Calculated properties

| Formula | Space group | Case | Functional | Remark | Result | observed |
|---|---|---|---|---|---|---|
| MgPdTeO6 | Pnc2, No. 30 | - | r2SCAN meta-GGA | - | calculated minimum direct energy gap 0.99 eV | - |
| RbNa3Au2Sb2 | Pm, No. 6 | - | HSE06 hybrid DFT | - | calculated minimum direct energy gap 1.16 eV; calculated electronic band gap E_g with SOC included 0.68 eV; calculated direct band gap with SOC 1.06 eV | - |
| PbSb2O6-type SrSb2O6 | P-31m | - | HSE06 hybrid DFT | - | calculated minimum direct energy gap 5.11 eV | - |
| cubic perovskite RbPdF3 | - | - | HSE06 hybrid DFT | - | calculated minimum direct energy gap 4.03 eV | - |
| Cs2Ag2MgBr6 | R-3m, No. 166 | - | HSE06 hybrid DFT | - | calculated minimum direct energy gap 3.17 eV; calculated electronic band gap E_g with SOC included 3.11 eV | - |
| BaGeRuO6 | P312 | - | r2SCAN meta-GGA | - | calculated minimum direct energy gap 0.48 eV | - |
| K2CuIn3Se6 | C2/c, No. 15 | - | DFT (PBE) | - | calculated minimum direct energy gap 0.66 eV | - |
| C7H8N2 | I-4 | - | HSE06 hybrid DFT | - | calculated minimum direct energy gap 4.63 eV; calculated electronic band gap E_g with SOC included 4.62 eV | - |
| Rb2AsS3 | C2/m | - | r2SCAN meta-GGA | - | calculated minimum direct energy gap 2.34 eV | - |
| SrHgCd2F8 | Pmmm, No. 47 | - | HSE06 hybrid DFT | - | calculated minimum direct energy gap 4.56 eV; calculated electronic band gap E_g with SOC included 4.34 eV; calculated direct band gap with SOC 4.34 eV | - |
| Ba3SmInS6 | R-3c, No. 167 | - | HSE06 hybrid DFT | 4f levels left out | calculated minimum direct energy gap 3.52 eV | - |
| pyrope garnet Mg3Al2Si3O12 | - | - | DFT (PBE) | - | calculated minimum direct energy gap 4.98 eV | band gap = 8.7 eV (pyrope, 300 K, normal-incidence specular reflectance) |
| ordered GeSe0.75S0.25 | Pmn2_1, No. 31 | - | HSE06 hybrid DFT | - | calculated minimum direct energy gap 1.19 eV; calculated electronic band gap E_g with SOC included 1.12 eV | GeSe0.75S0.25 (alloy, Pnma): band gap = 1.27 eV (nanostructure, diffuse reflectance) |
| gray As | R-3m | - | r2SCANh | it relaxed far from the starting structure | calculated minimum direct energy gap 1.77 eV | As (black arsenic, Cmce): band gap = 0.3 eV (direct, bulk) |
| PbCu2MnCl6 | R-3, No. 148 | - | HSE06 hybrid DFT | - | calculated minimum direct energy gap 3.71 eV; calculated electronic band gap E_g with SOC included 3.12 eV | - |
| NaInO2 | R-3m, No. 166 | r2SCAN-optimized structure | HISS | - | calculated minimum direct energy gap 4.63 eV | band gap = 3.9 eV (powder) |